DFT results

compound & space group & system & functional & remark & heat of formation [eV atom⁻¹] & measured \\
\hline
Tm$_2$CdS$_4$ thiospinel & - & - & LAK & - & -1.99 & - \\
Sr$_2$InNpO$_6$ & P2$_1$/c & - & r2SCAN+U & - & -2.98 & - \\
USi$_2$ & I4$_1$/amd & - & BEEF-vdW, with its ensemble's spread & - & -0.40 & formation enthalpy -131 kJ/mol, or -0.451 eV/atom (direct-reaction calorimetry) \\
SrMnO$_2$(SO$_4$) & P2$_1$ & - & r2SCAN+U & - & -2.23 & - \\
Pt6AgAu & P4/mmm & 1 + 1 superlattice & HSE06 & doubtful: it includes the strain energy of another functional's geometry & 0.01 & - \\
La3Rh2Pt & P21/m & - & r2SCAN & - & -0.93 & - \\
cubic NiCr$_2$O$_4$ & - & - & MS2 & - & -1.97 & formation enthalpy -1375.7 kJ/mol (cubic, 298 K) \\
YScRuAg & P4mm & - & vdW-DF2 & - & -0.54 & - \\
HfHgGa2 & P4/mmm & - & HSE06 & - & -0.28 & - \\
Ti$_2$Ni$_9$Ru & P4/mmm & - & r2SCAN & - & -0.24 & - \\
AgFe2Br8 & C2/m & - & r2SCAN+U+rVV10 & - & -0.50 & - \\
ZrNb$_2$Tc$_3$ & P4/mmm & - & r2SCAN & - & -0.44 & - \\
Sc$_6$CN$_2$ & C2/m & - & BLYP & doubtful: it includes the strain energy of another functional's geometry & -1.07 & - \\
TlNbSe$_2$ & P-6m2 & - & r2SCAN & - & -0.86 & - \\
CoNiRh$_{14}$ & Amm2 & - & r2SCAN & - & 0.03 & - \\
SrHg2In2 & I4/mmm & - & PBEsol+D3(BJ) & doubtful: it includes the strain energy of another functional's geometry & -0.41 & - \\
ThRh$_5$P$_2$ & Immm & - & r2SCAN & - & -0.98 & - \\
HfPdNiZn & F-43m & - & r2SCAN & - & -0.53 & - \\
CsYHgSe$_3$ & Cmcm & - & HSEsol & - & -1.45 & - \\
Mn$_4$Co$_2$Bi & Cmcm & - & r2SCAN & - & -0.06 & - \\
K4Ac3PaS8 & R-3m & - & r2SCAN+rVV10 & - & -2.05 & - \\
ZrCoPdAl & F-43m & - & r2SCAN & - & -0.65 & - \\
BiSbS$_2$Br$_2$ & P-1 & - & PET-OMAD-S+D3(BJ) (machine-learned potential) & - & -0.70 & - \\
LaCCl & C2/m & - & r2SCAN+rVV10 & - & -1.54 & - \\
AlGa & Cmcm & - & r2SCAN & - & 0.19 & - \\
YSb$_2$ & Pnma & - & r2SCAN+rVV10 & - & -0.88 & - \\
Cs$_2$Pb$_2$S$_3$ & P2$_1$/c & - & r2SCAN+rVV10 & - & -0.96 & - \\
Li$_3$Pa$_2$PuSe$_6$ & C2/m & - & r2SCAN & - & -1.59 & - \\
cubic CaSiO$_3$ perovskite & Pm-3m & - & MACE-MPA-0 (machine-learned potential) & - & -2.94 & CaSiO3 (pseudo-wollastonite): formation enthalpy -1628.4 kJ/mol (298 K) \\
ordered KAl$_{0.5}$In$_{0.5}$Sb & P2$_1$/m & superlattice period 4 + 4 & SG4 & doubtful: it includes the strain energy of another functional's geometry & -0.24 & - \\
ordered Mg$_{0.5}$Zn$_{0.5}$Fe$_2$O$_4$ & R3m & - & r2SCAN+U & - & -1.90 & - \\
Cu$_{11}$Mn$_{13}$O$_{32}$ & C2/m & - & r2SCAN+U & - & -1.50 & - \\